Computed values

[PBEsol] BaAgCl6 in R-3m: V/N = 25.1 Å³ per atom
[r2SCAN] Y4GaS3 in Pm-3m: V/N = 22.3 Å³ per atom
[r2SCAN+U] CaSn0.75V0.25O3 in Pnma, random solid solution: V/N = 12.0 Å³ per atom
[r2SCAN+D3(BJ)] CaAgTeCl in R-3m: V/N = 26.1 Å³ per atom
[MACE-MPA-0 (machine-learned potential)] Pb4CdSTe4 in R-3m: V/N = 32.3 Å³ per atom
[r2SCAN] CaAu3Sb2 in Immm: V/N = 23.0 Å³ per atom
[B3LYP] half-Heusler lithium zinc nitride: V/N = 9.9 Å³ per atom [measured: volume 9.67 Å³/atom (diffraction)]
[PET-MAD-S 1.6+D3(BJ) (machine-learned potential)] GaAlSb2 in Pmc21: V/N = 28.8 Å³ per atom
[r2SCAN+rVV10] SrPr2Se4 in I-42d: V/N = 26.5 Å³ per atom
[r2SCAN] In0.667Sc5.333WO12 in R-3, random solid solution: V/N = 11.4 Å³ per atom
[PBEsol] W2Ta3Ni in P4/mmm: V/N = 15.7 Å³ per atom
[r2SCAN] PrAu2Si2 in I4/mmm: V/N = 19.2 Å³ per atom [measured: volume 18.87 Å³/atom (diffraction)]
[r2SCAN] Y2HfZrAs4 in P2/m: V/N = 22.1 Å³ per atom
[r2SCAN+rVV10] Ba2Sn2As2P in C2/m: V/N = 29.4 Å³ per atom
[r2SCAN] Dy0.75Sc0.25AlO3 in Pnma, random solid solution: V/N = 9.9 Å³ per atom
[MACE-MPA-0 (machine-learned potential)] BaAg2SiS3Se in Cm: V/N = 24.3 Å³ per atom